According to r²SCAN+rVV10 shifted to the HSE06 gap, the thallium silver thorium sulfide Tl2Ag2ThS4 (C2/m) has a calculated excess of the optical onset over the energy gap of 0.32 eV, a photon energy at which the direct absorption coefficient reaches 10 μm⁻¹ of 3.13 eV, an α_direct at λ = 589 nm of 0.00 per μm and an ideal PCE at 0.5 μm absorber thickness (direct transitions only) of 14.0 %.
At the PBEsol+D3 level, Bi_Si in chalcopyrite ZnSiP2 (I-42d) (1 of 8 replaced) (remark: doubtful) shows a total spin magnetic moment of the cell of 0.000 Bohr magnetons and a largest single-site spin moment (m_max) of 0.000 Bohr magnetons.
According to r²SCAN+U, CsV4Se8O24Cl (I4) has a T_C of 3.0 K, a magnetic transition temperature from mean-field theory (MFT) of 7.4 K, a Weiss constant θ of 7.4 K, a bandwidth of spin-wave excitations of 7.7 meV, a spin-wave exchange stiffness D of 6.8 meV Å² and an exchange stiffness of 0.02 pJ/m.
According to r²SCAN, InNb(PO4)2(SO4) (Cc) has an E(VB) − E(VB−1) of 0.00 eV.
At the r²SCAN+D3(BJ)-ATM level, ordered ZnSi0.5Ge0.5N2 (Pc) shows a calculated bandgap energy of 3.17 eV.
According to GGA-PBEsol, SbAsO4 (I41/a) (remark: doubtful: the cell is unstable against strain in DFT) has a single-crystal elastic constant C11 of 197.4 GPa, a single-crystal elastic constant C12 of 167.0 GPa, a single-crystal elastic constant C13 of 96.85 GPa, a single-crystal elastic constant C33 of 181.7 GPa and a single-crystal elastic constant C44 of -30.38 GPa.
At the LAK level, the potassium titanium selenide KTiSe2 (C2/c) (at the lattice parameters of RbTiSe2) shows a largest single-site spin moment (m_max) of 0.890 Bohr magnetons.
According to PET-OMAD-S (machine-learned potential), PbHg4S3Se2 (C2/m) has a ΔH_f of -0.17 eV atom⁻¹.
According to B3LYP, double perovskite La2MgTiO6 (based on the r2SCAN crystal structure) has a calculated lowest direct bandgap of 5.21 eV.
At the r²SCAN level, MoTcO6 (Fm-3m) shows a K_0 of 234 GPa.
At the r²SCAN+D3(BJ) level, Zr3S2Se4 (P-3m1) (under biaxial strain of +2% in the (0001) plane, other dimensions fixed) shows a lowest optical phonon frequency at Γ (imaginary shown as negative) of 19.38 1/cm.
According to r²SCAN, the (101) surface of NbGa3 (I4/mmm) (ending in Ga over Nb and, on the other side, ending in Ga over Ga and Nb) has a surface energy averaged over both terminations of 1.72 J/m² and a mean direction-averaged surface stress (tensile positive) of 1.4 N/m.
At the GGA-PBEsol level, the manganese boride MnB2 (P6/mmm) (at the lattice parameters of NbB2) shows a magnetization M of 0.94 μB per atom. As measured, unstrained MnB2 (P6/mmm) has a saturation moment per atom of 0.19 μB (per Mn atom, corrected for Mn3B4 impurity).
At the r²SCAN level, the thorium cobalt germanide ThCo2Ge2 (I4/mmm) shows a K_0 of 143 GPa.
According to PET-OMAD-S (machine-learned potential), Zn3AsI3 (Pm) has a lowest optical phonon frequency at Γ (imaginary shown as negative) of 29.60 1/cm.
According to r²SCAN+rVV10 with HSE06 band edges, P42/mnm ZnF2(110) on P42/mnm GeO2(100) has a hole barrier from ZnF2 into GeO2 of -0.762 eV and an electron barrier from GeO2 into ZnF2 of 1.64 eV.
At the r²SCAN level, the cadmium mercury zinc sulfide CdHgZnS3 (Imm2) shows a ΔH_f of -0.67 eV atom⁻¹.
According to HSE, neutral Al_Ti in SrTiPt2Al intermetallic (I-4m2) (relative to the pure elements, supercell of 25 atoms) (remark: doubtful: it includes the strain energy of another functional's geometry) has a ΔE_f of -0.76 eV.
At the r²SCAN level, half-Heusler HfRhBi shows a Hf root mean square displacement (1D RMSD) at 298 K of 0.067 Å, a Rh root mean square displacement (1D RMSD) at 298 K of 0.069 Å and a Bi root mean square displacement (1D RMSD) at 298 K of 0.068 Å.
At the r²SCAN level, SrGeN2 (C2/c) shows an elastic stiffness constant C11 of 203 GPa, an elastic stiffness constant C12 of 94.4 GPa, an elastic stiffness constant C13 of 63.9 GPa, an elastic stiffness constant C22 of 202 GPa, an elastic stiffness constant C23 of 63.6 GPa and an elastic stiffness constant C33 of 267 GPa.
According to r²SCAN, half-Heusler HfNiSn (F-43m) has an electron density-of-states effective mass of 1.6 m₀, an effective density of states at the conduction band edge at 300 K of 5.2e+19 cm⁻³, an energy difference between the first and second conduction bands of 1.76 eV, a hole effective mass m_h* of 0.73 m₀, a hole DOS effective mass of 2.9 m₀ and a 300 K effective density of valence-band states N_V of 1.2e+20 cm⁻³.
At the r²SCAN+rVV10 level, YbAuBi intermetallic (P6_3mc) shows a real part of the dielectric function at 633 nm of 16 and an imaginary part of the dielectric constant at a wavelength of 633 nm of 17.
At the r²SCAN level, Mg4Rh3Pd intermetallic (I4/mmm) shows an absorptive part of the interband relative permittivity at 3 eV of 8.8 and an absorptive part of the interband relative permittivity at 5 eV of 5.3.
At the r²SCAN level, BaSr2Al intermetallic (P4/mmm) shows a magnetization M of 0.00 μB per atom.
According to r²SCAN, the hafnium zirconium iron arsenide HfZr2Fe4As4 (Pm) has a principal EFG component V_zz at the Hf site of -8.39 ×10²¹ V/m², a η_Q(Hf) of 0.20, a magnitude of e²qQ/h at the Hf site of 683 MHz and a highest NQR transition frequency for Hf of 146 MHz.
According to r²SCAN+rVV10, C13H9BrF3N (P2_1/m) has an average volume of carbon atoms by Bader partitioning of 8.9 Å³, an average volume of hydrogen atoms by Bader partitioning of 6.3 Å³, an average volume of nitrogen atoms by Bader partitioning of 14.9 Å³, an average volume of bromine atoms by Bader partitioning of 34.3 Å³ and an average volume of fluorine atoms by Bader partitioning of 15.6 Å³.
At the PET-OMat-S+D3(BJ) (machine-learned potential) level, the yttrium gallium telluride YGaTe3 (Cmc2_1) shows a K_0 of 26 GPa.
According to LAK, Bi2O2Se (I4/mmm) ([001], [100] shear strain component = +1.5%) (remark: doubtful) has a hole eff. mass (directional harmonic avg.) of 0.569 m₀. Measurements on unstrained Bi2O2Se (I4/mmm) find a hole mass of 0.3 m_e (single crystal, transverse, ARPES).
At the r²SCAN+rVV10 level, C11H12N4 (P-1) shows a first-neighbor distance r(H–N) of 1.02 Å, a first-neighbor distance r(C–H) of 1.08 Å, a first-neighbor distance r(C–N) of 1.29 Å and a shortest C–C bond length of 1.38 Å.
At the r²SCAN+U shifted to the HSE06 gap level, Ni3O4 (Cmmm) shows a RI at 589 nm (along a) of 2.58, a n_b(589 nm) of 2.78 and a n_c(589 nm) of 2.95.
At the r²SCAN level, Ba2SbO2Se2 (I4/mmm) shows a real part of the dielectric function at 633 nm of 7.4 and an imaginary part of the dielectric constant at a wavelength of 633 nm of 1.6.
At the r²SCAN level, SrPt2In5 intermetallic (Immm) shows an elastic stiffness constant C11 of 103 GPa, an elastic stiffness constant C12 of 59.9 GPa, an elastic stiffness constant C13 of 38.8 GPa, an elastic stiffness constant C22 of 132 GPa, an elastic stiffness constant C23 of 62.9 GPa and an elastic stiffness constant C33 of 112 GPa.